At the MS-PBEl level, aluminium monotelluride (Fm$\bar{3}$m) shows a V/N of 25 A^3/atom. According to DFT-r2SCAN, NbSb3(PO4)6 (R3) has a V/N of 14 A^3/atom. At the HSE06+D3(BJ) level, ordered ZrSSe$_{0.5}$Te$_{0.5}$ (P3m1) ((0001) biaxial strain, ε = +1.5%) shows a V/N of 24 A^3/atom. At the DFT-r2SCAN level, K2PbO3 (Pnma) shows a V/N of 18 A^3/atom. When K2PbO3 (P63/mcm) is measured, the volume is 15.87 Å³/atom (diffraction). According to DFT-r2SCAN, NiAg$_{8}$ (I4/mmm) has a V/N of 17 A^3/atom. According to DFT-r2SCAN, Hf2VNi2Pd2As4 (Pm) has a V/N of 16 A^3/atom. At the DFT-r2SCAN level, Co$_{3}$Ge$_{2}$Si (P1) shows a V/N of 12 A^3/atom. At the MACE-MPA-0 (machine-learned potential) level, corundum diiridium trioxide shows a V/N of 12 A^3/atom. At the DFT-r2SCAN level, Li6Pu2O7 (P-1) shows a V/N of 12 A^3/atom. According to DFT (LDA), PbSiAs$_{2}$ (I$\bar{4}$2d) has a V/N of 23 A^3/atom. At the DFT-r2SCAN level, La$_{3}$AgGa$_{3}$Ge$_{2}$ (P$\bar{6}$2m) shows a V/N of 23 A^3/atom. According to DFT-HSE06, NbRh (P2/m) has a V/N of 15 A^3/atom. Measurements on NbRh (P4/mmm) find a volume of 15.38 Å³/atom (diffraction).